Calculated properties

- cubic double perovskite barium zinc tungstate: optB86b-vdW cell volume per atom 13.4 Å^3/atom; vs measured: volume 13.37 Å³/atom (diffraction)
- Ca2YGa3 (P4/mmm): GGA-PBEsol cell volume per atom 23.0 Å^3/atom
- η-AuSn4 (Ccce): MS2 cell volume per atom 25.6 Å^3/atom; vs measured: AuSn4 (Aea2): volume 24.84 Å³/atom (diffraction)
- Sb3Te (Cmcm): r2SCAN+rVV10 cell volume per atom 30.6 Å^3/atom
- Nb2V2PdIn (Cmm2), -2.4% [010] uniaxial strain: r²SCAN cell volume per atom 16.2 Å^3/atom
- CmSeBr (P21/c): r2SCAN+rVV10 cell volume per atom 29.4 Å^3/atom
- BaPdSi2Ge (Fmm2): GGA-PBEsol cell volume per atom 20.0 Å^3/atom
- C11H17NS3 (P1): rVV10 cell volume per atom 9.7 Å^3/atom